[r2SCAN meta-GGA] Rb2MgF4 (Fd-3m): centre of the filled Rb p states = -7.11 eV
[PBE+U] alpha-sodium manganese dioxide (C2/m): density = 4.01 g/cm³; vs experiment: NaMnO2 (β, Pmmn): density 4.2 g/cm³
[HSE06 hybrid DFT] Zr3N3ICl3 (P-1): theoretical least direct gap = 1.81 eV
[DFT (PBE)] BaLa2FeS5 (I4/mcm): formation energy = -1.79 eV/atom
[r²SCAN, averaged at 300 K] LuZnGaO4 (P2/m): mean hole mass = 2.45 mₑ
[r²SCAN+rVV10, harmonic] B9O13Cl (P21): lowest optical phonon at Γ (negative if imaginary) by r2SCAN = 43 cm⁻¹, highest phonon at Γ without the LO shift by r2SCAN = 1537 cm⁻¹, lowest phonon among the waves that double the cell (negative if imaginary) by r2SCAN = 12 cm⁻¹, most imaginary phonon (negative, or 0 if there is none) by r2SCAN = 0 cm⁻¹, top of the phonon spectrum by r2SCAN = 1544 cm⁻¹, mean phonon frequency by r2SCAN = 702 cm⁻¹
[r²SCAN+rVV10] TlSr2BiS4 (Cmmm): density = 5.53 g/cm³, energy above competing phases = -9 meV/atom, cohesive energy = 4.14 eV/atom
[DFT-LDA] silver phosphate (Cm): volume = 13.0 Å³/atom; vs experiment: Ag3PO4 (P-43n): volume 13.68 Å³/atom (diffraction)
[r²SCAN+rVV10] SnP2S6 (C2): density = 2.74 g/cm³, energy above competing phases = 30 meV/atom, cohesive energy = 3.57 eV/atom
[DFT (PBEsol)] Al3PSb2 (I-4m2): lowest optical phonon at the zone centre (negative if imaginary) = 58.01 cm⁻¹, mean lattice thermal conductivity at 300 K = 22.72 W/(m K), lattice thermal conductivity across the c axis at 300 K = 25.80 W/(m K), mean lattice thermal conductivity at 300 K with a single isotope of each element = 23.05 W/(m K)
[r²SCAN+U] TiICl2 (C2/m): density = 3.36 g/cm³, energy above competing phases = -3 meV/atom
[r2SCAN meta-GGA] NaBiCu2O4 (P4/nmm): density = 6.38 g/cm³, energy above competing phases = 27 meV/atom, cohesive energy = 3.91 eV/atom
[r2SCAN meta-GGA] Sc2B (R-3m) (remark: the magnetic order is undecided): net magnetic moment = 0.18 μB/atom
[r2SCAN meta-GGA] Zr7Ir3 (P4/mbm): net magnetic moment = 0.00 μB/atom
[PET-MAD-S 1.6 (machine-learned potential)] Zr2VCN2 (P3m1): lowest optical phonon at the zone centre (negative if imaginary) = 130.2 cm⁻¹
[DFT (PBEsol)] B2 rhodium aluminide (remark: doubtful): mean Fermi velocity = 5.246 10⁵ m/s
[DFT (PBEsol)] zirconium nitride (P63/mmc): lowest optical phonon at the zone centre (negative if imaginary) = 179.7 cm⁻¹, resistivity from phonons at 300 K (in the basal plane) = 26.23 μΩ cm, resistivity from phonons at 300 K (along c) = 7.188 μΩ cm, electron-phonon coupling constant λ = 0.346, electrons' mean free path at 300 K = 10.06 nm; vs experiment: ZrN (Fm-3m): electron–phonon coupling constant 0.67; ZrN (NaCl type, Fm-3m): resistivity 13.6 μΩ cm (298 K); ZrN (rock-salt, Fm-3m): resistivity 13.6 μΩ cm (bulk, approximate)
[HSE06 hybrid DFT] CsScF4 (P4/mmm): theoretical least direct gap = 8.42 eV
[r2SCAN meta-GGA] Bi2Cu8S9 (R-3m): density = 5.62 g/cm³, cohesive energy = 3.56 eV/atom, states at Fermi level = 0.525 per eV per atom
[DFT (PBEsol)] AlMo3 (P4/mmm): density = 8.628 g/cm³, mean distance to the nearest neighbour = 2.706 Å, lattice constant a = 3.244 Å, lattice constant c = 5.757 Å, mean distance from the Al site to its 8 nearest neighbours = 2.703 Å; vs experiment: AlMo3 (Pm-3n): density 8.2 g/cm³
[DFT (PBEsol)] (010)-oriented HfTi surface (Cm), 6.1 Å thin film: mean distance to the nearest neighbour = 2.814 Å, distance between the film's outermost nuclei = 4.465 Å, shortest distance between two atoms = 2.754 Å
[r²SCAN+rVV10] LiFeTiO4 (Imma): volume = 10.4 Å³/atom
[r²SCAN+D4] LuH2(BH4) (Pban): density = 4.98 g/cm³, energy above competing phases = 42 meV/atom
[r2SCAN meta-GGA] cubic boron arsenide (F-43m): theoretical least direct gap = 3.44 eV; vs experiment: smallest direct gap 4.12 eV (zinc blende, 300 K, spectroscopic ellipsometry)